DFT results

Calculations on YTiCo11 in Imm2 with r2SCAN meta-GGA yield a states at the Fermi level per eV per atom of its element (Y 4d) of 0.49, a states at the Fermi level per eV per atom of its element (Ti 3d) of 0.84 and a states at the Fermi level per eV per atom of its element (Co 3d) of 0.63. Calculations on the (001) surface plane of La6Ti3O5Se9 in No. 12 (top layer La (out of La2TiSe), then Se, O, O, Se, Se, La, La2Ti, La, Se, Se, O, O, Se, Se, Se, La2TiSe and Se) with r2SCAN meta-GGA yield a work function of 2.84 eV. With r2SCAN meta-GGA, we obtain for CdSbP in No. 160 a density of states within about 0.4 eV of the Fermi level of 0.348 states/eV per atom. With DFT (PBEsol), we obtain for Au2FeGeSe4 in No. 31 (remark: not the ground state) a density of 7.631 g/cm³, a mean distance to the nearest neighbour of 2.422 Å, a lattice constant a of 7.635 Å, a lattice constant b of 7.326 Å, a lattice constant c of 6.523 Å and a mean distance from the Au site to its 4 nearest neighbours of 2.640 Å. With r2SCAN meta-GGA, we obtain for the (100) surface plane of Pt2Cu in No. 63 (7.5 Å film) a mean distance to the nearest neighbour of 2.615 Å, a distance between the film's outermost nuclei of 5.623 Å and a shortest distance between two atoms of 2.597 Å. With r²SCAN+D3(BJ), we obtain for a two-dimensional crystal of aluminium thiophosphate in No. 12 (1 layer) a formation energy of -0.70 eV per atom. With HSE06+SOC, we obtain for electron carriers in As2TeSe2 in No. 160 a highest power factor over relaxation time (with a coefficient of at least 100 microvolt per K, 300 K) of 9.4 ×10¹⁰ W/(m K² s). Calculations on K2Np(BO3)2 in No. 166 with r²SCAN shifted to the HSE06 gap yield an onset of direct absorption at 1 per μm of 4.04 eV, a calculated onset above band gap of 0.31 eV, an onset of direct absorption at 10 per μm of 5.76 eV, a direct absorption at 589 nm of 0.00 per μm and an efficiency of an ideal solar cell 0.5 μm thick by direct absorption of 0.1 %. Calculations on Hf3Re2Zn in No. 123 with r2SCAN meta-GGA yield an electrons per atom (filled shells, Hf 5d) of 3.1, a band centre from the Fermi level (filled shells, Hf 5d) of -2.14 eV, an electrons per atom (filled shells, Re 5d) of 6.1, a band centre from the Fermi level (filled shells, Re 5d) of -1.87 eV, an electrons per atom (filled shells, Zn 3d) of 9.9 and a band centre from the Fermi level (filled shells, Zn 3d) of -7.14 eV. With HSE06 hybrid DFT, we obtain for Ho on La's site in La2Ti2O7 in P21 (site 2a at 0.28 0.1 0.61) a zero phonon line (hole capture at charge -1) of 4.07 eV, a relaxation energy (hole capture at charge -1) of 0.96 eV, a mean phonon energy (hole capture at charge -1) of 79 meV, a lower bound on the Huang Rhys factor (hole capture at charge -1) of 12.2, a classical barrier to nonradiative capture (hole capture at charge -1) of 2.51 eV and an emission peak if radiative (hole capture at charge -1) of 3.11 eV. With r2SCAN meta-GGA, we obtain for Hf6Sn2O in P4/mnc a formation energy of -0.75 eV per atom. With r2SCAN meta-GGA, we obtain for HfZrRhZn in No. 99 a mean Bader basin volume (Hf) of 14.5 Å³, a mean Bader basin volume (Zr) of 15.2 Å³, a mean Bader basin volume (Rh) of 22.3 Å³ and a mean Bader basin volume (Zn) of 19.0 Å³. Calculations on Cs2Mg3Te4 in No. 72 with r²SCAN+rVV10 yield a density of 4.19 g/cm³, an energy above competing phases of -55 meV/atom and a cohesive energy of 3.12 eV/atom. Calculations on RbZr2(AsO4)3 in No. 167 with r2SCAN meta-GGA yield an electron mass (in the ab plane) of 5.7 m_e and an electron mass (along c) of 4.9 m_e. Calculations on InGaS3 in No. 194 with optB88-vdW yield a volume of 21.9 Å³ per atom. With r2SCAN meta-GGA, we obtain for Ac2BiIrO8 in No. 2 a hole mass (at 3° from [1−10]) of 4.7 m_e and a hole mass (at 20° from [10−1]) of 27 m_e. Calculations on Sr3WN4 in No. 15 with r2SCAN meta-GGA yield a mean Bader charge (Sr) of 1.51 e, a mean Bader charge (W) of 2.26 e and a mean Bader charge (N) of -1.69 e. Calculations on moganite (silicon dioxide) in No. 15 (+1.5% uniaxial strain along [100]) with SevenNet-0 (machine-learned potential) yield a volume of 14.0 Å³ per atom. When unstrained SiO2 (C2/c) is measured, the volume is 12.67 Å³/atom (298 K, diffraction). With r²SCAN+rVV10, we obtain for Cs4K2BiAs in No. 187 a field gradient Vzz (Bi) of 6.99 ×10²¹ V/m², a field gradient's asymmetry (Bi) of 0.00, a quadrupole coupling size (Bi) of 71.4 MHz, a highest NQR line (Bi) of 11.9 MHz, a field gradient Vzz (As) of -1.61 ×10²¹ V/m² and a field gradient's asymmetry (As) of 0.00. Calculations on tungstic oxide in No. 63 with r²SCAN shifted to the HSE06 gap yield an onset of direct absorption at 1 per μm of 3.85 eV, a calculated onset above band gap of 1.06 eV, an onset of direct absorption at 10 per μm of 3.95 eV, a direct absorption at 589 nm of 0.00 per μm and an efficiency of an ideal solar cell 0.5 μm thick by direct absorption of 0.7 %. Calculations on Mn2RuSi in No. 216 with r2SCAN meta-GGA yield a bulk modulus of 150 GPa. Calculations on boron subphosphide in No. 166 with r²SCAN+rVV10 yield a bulk modulus of 209 GPa. In the lab, it shows a bulk modulus of 192 GPa (rhombohedral, alpha-boron related, powder, 300 K, synchrotron X-ray diffraction in diamond anvil cell). With r²SCAN+D3(BJ), we obtain for gallium monosulfide in No. 166 a hole mass (harmonic mean over directions) of 0.459 m_e. With r²SCAN+rVV10, we obtain for ordered Ba0.5Sr0.5Al in No. 63 (remark: elastically unstable) an elastic constant (C44) of -2.0 GPa, an elastic constant (C55) of 29.1 GPa and an elastic constant (C66) of 8.2 GPa. Calculations on K2BaThTe4 in No. 10 with r²SCAN+rVV10 yield a quadrupole coupling size (Th) of 1186 MHz and a highest NQR line (Th) of 335 MHz. With r2SCAN meta-GGA, we obtain for Rb2TaNbO6 in R3m a magnetic moment of 0.00 μB per atom. Calculations on ScZr2Rh4Zn in R-3m (+1.5% biaxial strain in the (11-20) plane) with r2SCAN meta-GGA yield a lattice constant c of 22.52 Å, a density of 8.866 g/cm³, a mean distance to the nearest neighbour of 2.724 Å, a shortest distance from Zn to its first shell of neighbours of 2.752 Å, a longest distance from Zn to its first shell of neighbours of 3.180 Å and a strain normal to the (11-20) plane of -1.844 %. With HSE06+SOC, we obtain for the interface of Si with SiGe (Ge content 96.875%) on a (001) Si0.25Ge0.75 substrate an electron barrier from the first layer into the second of 0.733 eV, a hole barrier from the first layer into the second of -0.621 eV, a calculated first layer's gap of 0.627 eV and a calculated second layer's gap of 0.739 eV. Calculations on C8H10MnN4O6 in P21/c with r²SCAN+rVV10 yield a volume of 9.1 Å³ per atom. Calculations on the (Ge_Si + Ge_Si) complex in c-elemental silicon with r2SCAN meta-GGA yield a binding energy (positive if they attract) (Ge_Si(0) + Ge_Si(0) → Ge_Si–Ge_Si(0)) of 0.00 eV. With r2SCAN meta-GGA, we obtain for YAg7Ga5 in No. 44 an electrons per atom (filled shells, Y 4d) of 2.1, a band centre from the Fermi level (filled shells, Y 4d) of -2.31 eV, an electrons per atom (filled shells, Ag 4d) of 9.8, a band centre from the Fermi level (filled shells, Ag 4d) of -5.38 eV, an electrons per atom (filled shells, Ga 4s) of 1.2 and a band centre from the Fermi level (filled shells, Ga 4s) of -7.08 eV. Calculations on Sr2SnGe2 in No. 65 with r2SCAN meta-GGA yield a width of hyperbolic range of 0.00 eV and a mean interband ε2 from 800 to 2500 nm of 22.